{"compound": "Ni2PdCu2", "space_group": "I4/mmm", "method": "DFT-r2SCAN", "cell volume per atom [Å^3/atom]": 11.8}
{"compound": "LaAlBr6", "space_group": "Fm-3m", "method": "DFT-HSE06", "cell volume per atom [Å^3/atom]": 39.6}
{"compound": "CrIrCoSn", "space_group": "F-43m", "method": "SevenNet-0 (machine-learned potential)", "cell volume per atom [Å^3/atom]": 14.9}
{"compound": "Ti10Ga3As3", "space_group": "P-62m", "method": "DFT-r2SCAN", "cell volume per atom [Å^3/atom]": 16.0}
{"compound": "Mn3Ru", "space_group": "Immm", "method": "DFT-r2SCAN", "cell volume per atom [Å^3/atom]": 13.8}
{"compound": "Ca2CuAuN", "space_group": "P4/mmm", "method": "DFT-r2SCAN", "cell volume per atom [Å^3/atom]": 18.3}
{"compound": "Sc2V3Sb4", "space_group": "I4/mmm", "method": "r2SCAN+rVV10", "cell volume per atom [Å^3/atom]": 20.6}
{"compound": "MgV2O4", "space_group": "Pbcm", "method": "r2SCAN+U", "cell volume per atom [Å^3/atom]": 9.7, "expt.": "MgV2O4 (Fd-3m): volume = 10.66 Å³/atom (diffraction)"}
{"compound": "ZrTiSi2O8", "space_group": "I-4m2", "method": "MS1", "cell volume per atom [Å^3/atom]": 10.5}
{"compound": "SiPN3", "space_group": "P2_1", "method": "DFT-r2SCAN", "cell volume per atom [Å^3/atom]": 11.2}
{"compound": "BaTaO3", "space_group": "P6_3/mmc", "method": "DFT-r2SCAN", "cell volume per atom [Å^3/atom]": 14.5}
{"compound": "CdZnGe2O6", "space_group": "C2/c", "method": "SevenNet-0 (machine-learned potential)", "cell volume per atom [Å^3/atom]": 13.7}